Simulation summary

Mg2N2S (space group C2/m); r2SCAN; density of states within about 0.4 eV of the Fermi level: 0.355 states/eV per atom
CdBaOSe (space group P63mc); r2SCAN; lowest optical phonon at the zone centre (negative if imaginary): 41.92 cm⁻¹; mean electronic relative permittivity: 4.937; long-wavelength refractive index (mean over directions): 2.222; birefringence (extraordinary less ordinary index): -0.218
half-Heusler PtHfGe; HSE06; volume: 19.2 Å³ per atom
Ni3Pt (space group Pmm2); r2SCAN; plasma frequency: 5.68 eV; rms Fermi velocity: 3.59 ×10⁵ m/s; resistivity times mean free path: 7.17 ×10⁻¹⁶ Ω m²; lowest plasma frequency: 5.24 eV; highest plasma frequency: 6.28 eV; resistivity times mean free path along best axis: 5.76 ×10⁻¹⁶ Ω m²
MgRhCuZn (space group F-43m); r2SCAN; formation energy: -0.31 eV per atom
Sr10N4SeS3 (space group P1); HSE03; mean electron effective mass: 0.30 electron masses
GaZn3Pt6 (space group P21/m); r2SCAN; nearest neighbours (Pt–Zn): 2.59 Å; nearest neighbours (Pt–Ga): 2.61 Å; nearest neighbours (Pt–Pt): 2.69 Å
C10H8CoN2S2 (space group C2/c); r2SCAN+rVV10; electron mass within layers: 40 m_e; electron density of states mass: 16 m_e; effective density of conduction states at 300 K: 1.6e+21 per cm³; distance to the next conduction band of its spin: 0.00 eV; hole mass: 11 m_e; hole mass within layers: 8.0 m_e
ZnCe2BaN4 (space group Cmcm); r2SCAN; distance to the next valence band: 0.00 eV
V3Te4Se2 (space group C2/m); r2SCAN + spin-orbit coupling; orbital moments (spins along [203], Se): 0.001 μB
InPt2Ba5 (space group Immm); r2SCAN; electrons per atom (filled shells, Ba 5p): 6.0; band centre from the Fermi level (filled shells, Ba 5p): -14.29 eV; electrons per atom (filled shells, Pt 5d): 9.5; band centre from the Fermi level (filled shells, Pt 5d): -3.01 eV; electrons per atom (filled shells, In 5s): 1.8; band centre from the Fermi level (filled shells, In 5s): -4.88 eV
InNbO4 (indium niobate) (space group P2/c), indium antisite on the niobium site (InNb); r2SCAN with HSE06 band edges (remark: further charges may be stable); transition level below conduction band (+4/+3): 4.40 eV; transition level below conduction band (+3/+2): 4.29 eV
Mn3MgO7 (space group R-3), at 600 K; r2SCAN+U; median speed (heat carriers along the worst direction): 3.5 km/s; median lifetime (heat carriers along the worst direction): 25 ps
CrMn2Se6 (space group C2/m); r2SCAN+rVV10; highest phonon frequency: 292 cm-1; mean phonon frequency: 166 cm-1; Debye temperature of the mean phonon frequency: 318 K; widest phonon gap: 27 cm-1; zero point energy: 30.8 meV/atom; isochoric specific heat at 298 K: 0.332 J/(g K)
MgCd4O5 (space group I4/mmm); r2SCAN shifted to the HSE06 gap; calculated onset above band gap: 1.13 eV; onset of direct absorption at 10 per μm: 3.20 eV; direct absorption at 589 nm: 0.00 per μm; efficiency of an ideal solar cell 0.5 μm thick by direct absorption: 6.5 %
ZnCd5Mg2S8 (space group Cm), neutral sulfur monovacancy (VS) (site 6 of 8), 32-atom cell; r2SCAN; calculated widest gap near the Fermi level: 2.136 eV; calculated gap between filled and empty levels: 2.136 eV
CeO2(110) covered by BaSiN2(010); r2SCAN+rVV10; work of separation: 0.87 J/m²; shortest distance across: 2.72 Å; interface dipole: -1.88 eV
Al3GaN4 (space group P-43m), nitrogen antisite on the gallium site (NGa); HSE06; transition level above valence band (+2/+1): 1.35 eV; transition level below conduction band (+2/+1): 3.28 eV; transition level above valence band (+1/0): 2.11 eV; transition level below conduction band (+1/0): 2.52 eV; transition level above valence band (0/-1): 2.98 eV; transition level below conduction band (0/-1): 1.65 eV
CuC2NH2Br (space group P-1); r2SCAN+D3(BJ); lattice constant a: 3.785 Å; lattice constant b: 6.898 Å; lattice constant c: 7.728 Å; density: 3.279 g/cm³; mean distance to the nearest neighbour: 1.446 Å; shortest distance from H to its first shell of neighbours: 1.083 Å [experiment: a = 3.901, b = 6.928, c = 7.731 Å (120 K, X-ray diffraction, on the paper's own axes)]
Pd12MnSc3 (space group P4/mmm); r2SCAN; plasma frequency: 4.24 eV; rms Fermi velocity: 3.79 ×10⁵ m/s; resistivity times mean free path: 13.0 ×10⁻¹⁶ Ω m²; lowest plasma frequency: 3.69 eV; highest plasma frequency: 4.49 eV; resistivity times mean free path along best axis: 11.7 ×10⁻¹⁶ Ω m²
Si3Sb4 (space group P-43m); PBEsol; volume: 27.3 Å³ per atom
BiPb2TlSe4 (space group P4/mmm); r2SCAN+rVV10; bulk modulus: 55 GPa
alpha-alumina (space group R-3c), magnesium-carbon pair (MgAl–CAl); PBE0; transition level above valence band (+3/+2): 0.45 eV; transition level above valence band (+2/+1): 0.95 eV; transition level above valence band (+1/0): 1.36 eV; transition level above valence band (0/-1): 5.59 eV; transition level above valence band (-1/-2): 5.85 eV
AgInO(SeO4) (space group C2/c), holes; HSE06 + spin-orbit coupling; Seebeck coefficient at 600 K (doping 1e+18 per cm³): 741 μV/K; Seebeck coefficient at 600 K (doping 1e+19 per cm³): 543 μV/K; Seebeck coefficient at 600 K (doping 1e+20 per cm³): 346 μV/K; Seebeck coefficient at 600 K (doping 1e+21 per cm³): 160 μV/K
Ti3IrAl2C (space group Fd-3m); r2SCAN; permittivity at 633 nm (ε1): 2.4; permittivity at 633 nm (ε2): 18
Ta6MnIn (space group Pm-3); r2SCAN; shear modulus: 99.7 GPa; Young's modulus: 252 GPa; Poisson ratio: 0.27; density: 14.6 g/cm³; hydrostatic bulk modulus: 179 GPa; universal anisotropy index: 0.28
Rh8Ca3B6 (space group Fmmm); r2SCAN; phonon energy below which half of the resistivity at 77 K lies: 16 meV
Ta11Cr (space group Cmmm), at 8 GPa; mBEEF; density of states within about 0.4 eV of the Fermi level: 1.212 states/eV per atom
Zn2AgPt (space group Fm-3m); r2SCAN; nearest neighbours (Ag–Zn): 2.68 Å; nearest neighbours (Pt–Zn): 2.68 Å
UGa2BaCl8 (space group Pmmm); r2SCAN+rVV10; magnetisation: 0.069 T
AuAg5 (space group P-62m); r2SCAN; interband ε2 (0.5 eV): 64; interband ε2 (0.75 eV): 15; interband ε2 (1 eV): 5.9; interband ε2 (1.25 eV): 3.3; interband ε2 (1.5 eV): 2.8; interband ε2 (2 eV): 2.3
SnGa2AuSr (space group Imm2); r2SCAN; density: 7.78 g/cm³